DFT results

Formula; Symmetry; Case; Theory; Remark; Result; observed
Hf2ON2; P1, No. 1; -; DFT-r2SCAN; -; "electron mass 12° off the [11−1] direction 0.64 m_0; electron mass 20° off the [011] direction 0.71 m_0; electron mass 6° off the [101] direction 0.75 m_0"; -
CuScHfS4; Imma, No. 74; Zr-for-Sc substitution; DFT-HSE06; further charges may be stable; "(+1/0) CTL above the VBM 0.90 eV; (+1/0) CTL below the CBM 0.00 eV"; -
ScGaAl2N4; P-42m, No. 111; (001)-plane biaxial strain: +0.5%; r²SCAN+rVV10; -; cell volume per atom 11.6 Å³/atom; -
Sc2CrTeO8; Cmmm, No. 65; -; DFT-r2SCAN; -; "Cr NQCC (absolute value) 45.2 MHz; highest nuclear quadrupole resonance frequency of chromium 22.6 MHz; electric field gradient (EFG) V_zz at tellurium nuclei 6.21 ×10²¹ V/m²; EFG asymmetry parameter η at the Te site 0.54"; -
CsMo3Te3; P63/m; -; r²SCAN+rVV10; -; "reflectance at a wavelength of 450 nm 41 %; reflectance at a wavelength of 550 nm 39 %; reflectance at a wavelength of 633 nm 36 %; reflectance at a wavelength of 650 nm 36 %"; -
BaPbCu2F8; I422, No. 97; -; r²SCAN+U; -; "number of 3d electrons per copper atom in filled states 9.1; centroid of the occupied Cu 3d PDOS (E_VBM = 0) -2.83 eV; number of 2p electrons per fluorine atom in filled states 5.7; centroid of the occupied F 2p PDOS (E_VBM = 0) -2.59 eV"; -
Cs5Nb2S4Cl9; Immm, No. 71; -; r²SCAN+rVV10; -; CBM effective mass 5.60 m_0; -
CaAu2GeSe2S2; C2, No. 5; -; r²SCAN and r²SCAN+rVV10; -; "n_b 2.450; RI for light linearly polarised in the direction θ = 57° (from z), φ = 0° (from x) 2.537; RI for light linearly polarised in the direction θ = 33° (from z), φ = 180° (from x) 2.760"; -
C14H12O4S; Cc, No. 9; -; r²SCAN+rVV10; -; "effective mass of holes at an angle of 11° to [101] 7.0 m_0; m_h* (22° from a) 8.7 m_0; m_h* along b 46 m_0"; -
ordered TiGe0.125Si0.875; P-1, No. 2; -; DFT-r2SCAN; -; resistivity–mean free path product along the worst axis 37.2 ×10⁻¹⁶ Ω m²; -
K2Cd2O3; P2_1/c, No. 14; -; DFT-r2SCAN; -; bulk modulus 54 GPa; -
moganite (silica); -; -; TM; -; cell volume per atom 12.0 Å³/atom; volume 12.67 Å³/atom (298 K, diffraction)
thulium pentaphosphide; P2_1/m, No. 11; -; r²SCAN with spin–orbit coupling; The undoped crystal's own electrons and holes change the coefficient by 10 μV/K or more up to 10¹⁹ per cm³ at 600 K and up to 10²⁰ at 900 K, and the second set's often at heavier doping and lower temperature too. Those values, of which some even have their sign reversed, hang on the gap, and on giving electrons and holes the same relaxation time. r2SCAN usually makes a gap too narrow. In the DFT code and without spin-orbit coupling, HSE06 gives these bands a gap of 0.69 eV; "intrinsic Seebeck coefficient along the direction of highest electrical conductivity at room temperature -166 μV/K; intrinsic Seebeck coefficient along the direction of highest electrical conductivity at 600 K -130 μV/K; intrinsic Seebeck coefficient along the direction of highest electrical conductivity at 900 K -125 μV/K; thermoelectric power of the undoped crystal along its second-best conducting axis at room temperature -347 μV/K; thermoelectric power of the undoped crystal along its second-best conducting axis at 600 K -247 μV/K; thermoelectric power of the undoped crystal along its second-best conducting axis at 900 K -213 μV/K"; -
Sr5Co; Pnma, No. 62; -; DFT-r2SCAN; -; cell volume per atom 46.8 Å³/atom; -
Mn3Sn2Se2; R-3m, No. 166; -; WC; -; "density of states within about 0.2 eV of the Fermi energy 0.433 states/eV per atom; spin polarization ratio near the Fermi energy -22.53 %; maximum site-projected spin moment 1.773 Bohr magnetons; magnetocrystalline anisotropy energy E_MCA (positive favors an easy axis) 0.088 meV atom⁻¹; K_u 0.835 MJ/m³; orbital magnetic moment of the most magnetic element 0.049 Bohr magnetons"; -
wurtzite gallium antimonide; P6_3mc, No. 186; temperature: 300; r²SCAN+rVV10; -; lattice thermal conductivity κ_L in the c direction at room temperature from the phonon BTE with the r2SCAN functional 26.69 W/(m·K); GaSb (zincblende, F-43m): thermal conductivity 33 W/(m K) (298 K)
Sb2S3(100)/KMgH3(110) heterojunction; -; -; r²SCAN+rVV10 with HSE06 band edges; -; "valence-band edge of Sb2S3 above that of KMgH3 0.490 eV; conduction-band edge of Sb2S3 above that of KMgH3 -1.34 eV"; -
YAl4; Imma, No. 74; -; DFT-r2SCAN; -; "yttrium 4d density of states at the Fermi energy per eV per yttrium atom 0.35; aluminum 3p density of states at the Fermi energy per eV per aluminum atom 0.18"; -
α-quartz GeO2; P3121; Al on Ge's site next to P on Ge's site; DFT-HSE06; -; "pair binding energy (positive if bound) for Fermi level at the host's own trapped hole's level -0.06 eV; pair binding energy (positive if bound) for Fermi level in the middle of the gap 1.05 eV; pair binding energy (positive if bound) for neutral defects 5.06 eV"; -
BaAg2SnSe2S2; C2, No. 5; -; r²SCAN+rVV10 and r²SCAN; signs depend on the cell's orientation; "piezoelectric modulus e14 -0.02 C/m2; piezoelectric modulus e16 0.17 C/m2; piezoelectric modulus e21 0.30 C/m2; piezoelectric modulus e22 0.13 C/m2; piezoelectric modulus e23 0.02 C/m2; piezoelectric modulus e25 -0.01 C/m2"; -
Sm2Te; R-3m; -; DFT-HSE06; -; cell volume per atom 33.8 Å³/atom; -
Ba2InAlO5; Imma; -; DFT-HSE06; -; "ε_∞ 3.60; real part of the refractive index 1.90; double refraction 0.056; sub-bandgap reflectance 0.096; electronic polarisability 15.3 Å³ per formula unit"; -
Ta4VFe; C2/m, No. 12; -; DFT-PBEsol; -; magnetic moment 0.01 μB per atom; -
WSeTe on ZrSSe; -; -; r²SCAN+rVV10 with HSE06 band edges; unreliable, as it has next to no gap; conduction-band edge of WSeTe above that of ZrSSe 1.370 eV; -
Pt(111) on W2C(111) (ζ-Fe2N structure); -; -; r²SCAN+rVV10; this method failed its lab check; "interfacial cleavage energy 4.09 J m⁻²; effective work of adhesion min(W_sep, 2γ_metal) 4.09 J m⁻²; equilibrium contact angle 18 degrees"; -
ZrV2; P6_3/mmc, No. 194; -; DFT-r2SCAN; elastically unstable; "stiffness coefficient c11 118 GPa; stiffness coefficient c12 133 GPa; stiffness coefficient c13 90.0 GPa; stiffness coefficient c33 136 GPa; stiffness coefficient c44 12.0 GPa"; -
lithium triniobate; Cm, No. 8; -; DFT-r2SCAN; -; "maximum phonon wavenumber 1011 1/cm; ω_LO,max at Γ 1011 1/cm; phonon band centre 372 1/cm; Debye temp. (from avg. phonon frequency) 714 K; largest phonon band gap 35 1/cm; vibrational zero-point energy 69.2 meV atom⁻¹"; -
strontium metasilicate; R-3c, No. 167; -; DFT-r2SCAN; -; "effective mass of holes in the a–b plane 14 m_0; hole effective mass along c 15 m_0"; -
CeNi2GeN (100) surface; Cmcm, No. 63; slab: large; RPBE; -; E_ads of CH3 (RPBE) 0.71 eV; -
Ca2MgZn3Ge4; P-4m2, No. 115; -; DFT-r2SCAN; metallic, and in good metals electrons carry most of the heat; "B/G ratio 2.05; speed of sound (longitudinal) 4.66 km/s; transverse speed of sound 2.54 km/s; Debye-averaged speed of sound 2.83 km/s; T_D 311 K; minimal lattice thermal conductivity (k_min) 0.74 W/(m·K)"; -
AlSb; F-43m; +0.75% biaxial strain in the (110) plane; DFT-r2SCAN; without LO-TO splitting; highest Γ-point phonon frequency 312 1/cm; unstrained AlSb (F-43m): highest zone-centre phonon 319 cm⁻¹ (infrared reststrahlen reflectivity)
LiCa7Ge3H3; Pnma, No. 62; Ge self-interstitial; r²SCAN with HSE06 band edges; -; "N_unpaired (q = +2) 0.00; N_unpaired (q = +1) 1; N_unpaired (q = -2) 0.00"; -